Calculated properties

orthorhombic Sc2Ru5P3 (Cmc21), Ru-99 Moessbauer spectrometry by r2SCAN => mean IS (vs. metallic Ru) -0.38 mm/s
MnBr2Cl2 (C2/c) by r²SCAN+U+rVV10 => average electron effective mass 0.58 m0
orthorhombic ScCoZn (Imma) by WC => calculated band gap 0.00 eV
tetragonal Gd2O2IBr (P4mm) by r²SCAN+rVV10 => mean Bader effective charge QB of Gd 2.09 e, mean Bader effective charge QB of O -1.36 e, mean Bader effective charge QB of I -0.70 e, mean Bader effective charge QB of Br -0.76 e
orthorhombic HfAlB4 (Immm) by r2SCAN => average Bader volume of Hf 11.4 Å3, average Bader volume of Al 5.3 Å3, average Bader volume of B 9.9 Å3
cubic La6Al2NO (Fm-3m), -2% biaxial strain in the (110) plane by PBEsol => energy relative to the unstrained structure 9.175 meV per atom, average in-plane normal stress (+ tensile, − compressive) -2.922 GPa
orthorhombic SrMg2Au (Cmcm) by r2SCAN => lightness in the CIE L*a*b* color space 80, color coordinate a* 5, b* -9, colour coordinate C* (CIELAB) 10
trigonal Ba3ZrSn2O9 (P-3m1) by r2SCAN => per-atom electron population of the occupied Ba(5p) states 5.9, mean energy of the filled barium 5p states measured from the valence band edge -10.37 eV, per-atom electron population of the occupied Zr(4d) states 1.9, mean energy of the filled zirconium 4d states measured from the valence band edge -2.75 eV, per-atom electron population of the occupied Sn(5s) states 0.6, mean energy of the filled tin 5s states measured from the valence band edge -6.35 eV
MgRh2SnO6 (R3) by r2SCAN => high-frequency edge of the phonon DOS 658 cm^-1, maximum ωLO(Γ) 658 cm^-1, centroid of the phonon DOS 396 cm^-1, Debye temperature from the mean lattice vibrational frequency 760 K, maximum phonon gap width Δω_max 41 cm^-1, zero-point energy 73.7 meV per atom
Ca2ScNpN4 (P2/m) by r2SCAN => E_above_hull 22 meV per atom, cohesive energy per atom 5.59 eV/atom, calculated density 6.26 g cm⁻³, ΔHf (incl. SOC) -1.642 eV/atom
BaTiWO6 (P312) by HSE06 => formation energy from the elements -2.83 eV/atom
orthorhombic La2(HPO3)3 (Pnma) by r2SCAN => atomic volume 12.6 A^3/atom; vs measured: volume 12.57 Å³/atom (295 K, diffraction)
monoclinic Ni3Sn4 (001) on top of fcc Cu (110), lattice match 2 by r²SCAN+rVV10 => W_sep 2.44 J m⁻², shortest nearest-neighbour distance across the interface 2.31 angstrom, work function of Ni3Sn4 minus that of Cu -0.134 eV
P6/mmm YCu5(10-10) on F-43m ZnS(110) by r²SCAN+rVV10 => shortest nearest-neighbour distance across the interface 2.35 angstrom, dipole potential step across the interface -1.02 eV
orthorhombic TlNa2Bi (Pmmn) by HSE06 (remark: doubtful: it includes the strain energy of another functional's geometry) => formation energy from the elements -0.33 eV/atom
alpha-quartz GeO2 (P3121), F on O's site next to Si on Ge's site by PBE0 => pair binding energy for (F(O)-Si(Ge))⁺ formed from F(O)⁺ + Si(Ge)⁰ (> 0 is attractive) 0.08 eV
Sm3OsO7 (Cmcm) by r2SCAN => TN (without 4f moments) 53 K, TMF (4f moments excluded) 253 K, Curie–Weiss temperature excluding 4f moments -234 K, spin wave (SW) bandwidth WSW 50 meV, maximum magnon velocity 28 km/s
orthorhombic Sr3LaZnRuO8 (Amm2) by r2SCAN => me* (DOS) 5.1 m0, effective DOS Nc (T = 300 K) 2.9e+20 per cm³, separation between the lowest conduction band and the next one of the same spin 0.01 eV, hole effective mass 2.9 m0, density-of-states mass md* for holes 4.7 m0, effective DOS Nv (T = 300 K) 2.6e+20 per cm³
cubic NaInCr4S8 (F-43m) by HSE06 => calculated direct band gap 1.90 eV
orthorhombic Pd3Ag2Al (Cmmm) by r2SCAN => interband ε2 at 0.5 eV 60, interband ε2 at 0.75 eV 32, interband ε2 at 1 eV 23, interband ε2 at 1.25 eV 21, interband ε2 at 1.5 eV 18, interband ε2 at 2 eV 12
tetragonal Ra2Ca2P2O (I4/mmm) by r²SCAN+rVV10 => valence-band hole effective mass within the ab plane 0.32 m0, hole mass parallel to the c-axis 1.6 m0
monoclinic Ga2Te2S (Cc) by r²SCAN+rVV10 => me* (DOS) 0.53 m0, effective DOS Nc (T = 300 K) 9.8e+18 per cm³, splitting between the lowest and second-lowest conduction bands 0.34 eV, hole effective mass 0.51 m0, density-of-states mass md* for holes 0.86 m0, effective DOS Nv (T = 300 K) 2e+19 per cm³
diamond-cubic Ge (Fd-3m), S on Ge's site next to S on Ge's site by HSE06 => pair binding energy for (S(Ge)-S(Ge))²⁺ formed from S(Ge)⁺ + S(Ge)⁺ (> 0 is attractive) 2.10 eV
Nb2IrS6 (C2/m), sheet, 1 layer by rev-vdW-DF2 => formation energy from the elements -0.87 eV/atom
CaGa2As2O7 (R32), electrons by r²SCAN+SOC => maximum S²σ/τ at 300 K 14 ×10¹⁰ W/(m K² s), maximum S²σ/τ at 600 K 25 ×10¹⁰ W/(m K² s), maximum S²σ/τ at 900 K 29 ×10¹⁰ W/(m K² s)
hexagonal CsF5 (P63/mmc) by r2SCAN => Cs-site Vzz -3.31 ×10²¹ V/m², quadrupole asymmetry parameter for cesium 0.00, magnitude of the Cs quadrupole coupling constant 0.275 MHz, highest NQR transition frequency for Cs 0.059 MHz
orthorhombic RbCuScSe3 (Cmcm) by r²SCAN+rVV10 => real part of the dielectric constant at a wavelength of 633 nm 4.2, imaginary part of the dielectric function at 633 nm 1.2
monoclinic Zn(NO3)2·2H2O (P21/c), electrons as charge carriers by HSE06+SOC (remark: The electrons are so heavy that they may hop rather than move in bands, which the calculation assumes) => maximum S²σ/τ at 300 K 13 ×10¹⁰ W/(m K² s), maximum S²σ/τ at 600 K 16 ×10¹⁰ W/(m K² s), maximum S²σ/τ at 900 K 14 ×10¹⁰ W/(m K² s)
rhombohedral Al3S2 (R-3m) by MACE-MPA-0 (machine-learned potential) => GH 30.81 GPa, Young's modulus (Voigt–Reuss–Hill average) 73.63 GPa, elastic stiffness coefficient c11 97.72 GPa, elastic stiffness coefficient c12 16.57 GPa, elastic stiffness coefficient c13 13.30 GPa, elastic stiffness coefficient c33 81.82 GPa
rhombohedral PrGa3(BO3)4 (R32) by r2SCAN => valence-band hole effective mass within the ab plane 4.0 m0, hole mass parallel to the c-axis 16 m0
Th3P4-type U3Sb4 by r²SCAN+rVV10 => DOS(EF) 0.65 per eV per atom
Sc3Ru2Ir (P-3m1) by r2SCAN => lightness in the CIE L*a*b* color space 71, color coordinate a* -4, b* 3, colour coordinate C* (CIELAB) 5